First-principles data

trigonal Hf3S3SeTe2 [P31m] (applied [11-20]–[0001] shear of +2.25%) was studied in rVV10, where its lowest Γ-point phonon frequency excluding acoustic modes (imaginary reported as negative) equals 57.14 cm⁻¹.
Within PBEsol, tetragonal bismuth oxyselenide (Bi2O2Se) [I4/mmm] (+0.5% uniaxial deformation along [100]) is found to have a lowest Γ-point phonon frequency excluding acoustic modes (imaginary reported as negative) of 49.62 cm⁻¹, an isotropic average of the lattice thermal conductivity tensor at 300 K of 2.530 W/m-K, an in-plane (⊥ c) lattice thermal conductivity at 300 K of 3.028 W/m-K, a lattice thermal conductivity in the c direction at 300 K of 1.534 W/m-K and an average κL at 300 K (isotopically pure) of 2.547 W/m-K. When unstrained Bi2O2Se (I4/mmm) is measured, the thermal conductivity is 1 W/(m K) (polycrystal, 295 K, measured total). When unstrained Bi2O2Se (I4/mmm) is measured, the thermal conductivity is 1.74 W/(m K) (single crystal, in the basal plane, 300 K, frequency-domain thermoreflectance) and the thermal conductivity is 0.92 W/(m K) (single crystal, along c, 300 K, frequency-domain thermoreflectance).
monoclinic Cu2SiS3 (applied [010]–[100] shear of +1.8%) was studied in PBEsol, where its lowest Γ-point phonon frequency excluding acoustic modes (imaginary reported as negative) equals 68.83 cm⁻¹.
Within PET-MAD-S 1.6 (machine-learned potential), SrPbF4 [R-3m] is found to have a lowest Γ-point phonon frequency excluding acoustic modes (imaginary reported as negative) of 67.04 cm⁻¹, an isotropic average of the lattice thermal conductivity tensor at 300 K of 2.193 W/m-K, an in-plane (⊥ c) lattice thermal conductivity at 300 K of 2.363 W/m-K, a lattice thermal conductivity in the c direction at 300 K of 1.855 W/m-K and an average κL at 300 K (isotopically pure) of 2.194 W/m-K.